Simulation summary

Task: estimate the r2SCAN result for CsAuTe (Pmma).
Answer: atomic volume 41 Å3/atom
When CsAuTe (Pmma) is measured, the volume is 39.55 Å³/atom (diffraction).

Q: What does r2SCAN give for TiTaSi2 (R-3m)?
A: The elastic tensor component C13 is 121.8 GPa, the elastic tensor component C33 is 174.1 GPa, the elastic tensor component C44 is 98.07 GPa, the direction-averaged Drude plasma frequency is 4.555 eV, the ħω_p,ab is 4.647 eV and the ω_p ∥ c is 4.366 eV.

Task: estimate the Boltzmann equation in r2SCAN result for Tl2Cu2ZrSe4 (C2/m) (temperature: 300).
Answer: Tr(κ_L)/3 at 300 K from DFT (r2SCAN) and the Boltzmann transport equation 0.68 W/mK

Q: What does PBEsol give for RhPtRuAl3 (P4mm)?
A: The density is 9.863 g/cm^3, the mean NN distance is 2.562 angstrom, the length of lattice vector a is 3.025 angstrom, the lattice parameter c is 8.830 angstrom and the ⟨d_NN⟩ (Ru site, 8-fold coordination) is 2.549 angstrom.

Task: estimate the r2SCAN result for Be2SiON2 (I-4m2).
Answer: density 3.18 g/cm^3, decomposition energy (negative if stable) 31 meV atom⁻¹ and cohesive energy 6.01 eV per atom

Task: estimate the rev-vdW-DF2 result for BeIBr (Cmmm).
Answer: atomic volume 31 Å3/atom

Q: What does r2SCAN give for AgIn3 (P-3m1)?
A: The atomic volume is 24 Å3/atom.

Q: What does r2SCAN give for Cs6FeCrS6 (Cm) (remark: the magnetic order is undecided)?
A: The total magnetic moment per atom is 0.0 μB/atom.

Q: What does r2SCAN give for Li2TbN2 (I4/mmm) (remark: 4f moments left out)?
A: The largest site-resolved magnetic moment is 0.36 μ_B, the net magnetization is 0.00 T and the energy of the lowest non-ferromagnetic order relative to the ferromagnetic state is -12 meV per magnetic atom.

Task: estimate the r2SCAN result for Li2Au (I4/mcm).
Answer: width of the energy window where the principal components of Re ε differ in sign 0.00 eV, C* 6, lightness in CIE L*a*b* colour space 89, a* (+ red, − green) 0.00, CIELAB yellow-blue coordinate b* 6 and minimum ħω_p over polarizations 5.14 eV

Task: estimate the r2SCAN+rVV10 result for LaEuAsSe (P4/mmm) (remark: the magnetic order is undecided).
Answer: total magnetic moment per atom 1.7 μB/atom

Q: What does r2SCAN give for Mg2Hg2Al (P3) (spin-restricted)?
A: The density is 7.87 g/cm^3, the cohesive energy is 1.72 eV per atom and the electronic density of states at the Fermi level N(E_F) is 0.33 per eV per atom.

Q: What does r2SCAN give for K2CuF4 (I4/mmm)?
A: The formation energy is -2.5 eV per atom.

Q: What does r2SCAN+U give for Rb2KFeF6 (I4/m)?
A: The density is 3.63 g/cm^3 and the decomposition energy (negative if stable) is -19 meV atom⁻¹.

Q: What does r2SCAN give for TiWCo6 (P-6m2)?
A: The elastic tensor component C33 is 537.5 GPa, the elastic tensor component C44 is 126.2 GPa, the Poisson's ratio (Hill) is 0.277, the longitudinal sound speed in the polycrystalline material is 6.550 km s⁻¹, the polycrystalline transverse sound velocity is 3.640 km s⁻¹ and the Debye temperature (elastic) is 540.0 K.

Q: What does r2SCAN give for Pt4Be3 (P4/mmm)?
A: The ρ(300 K) is 3 μΩ cm.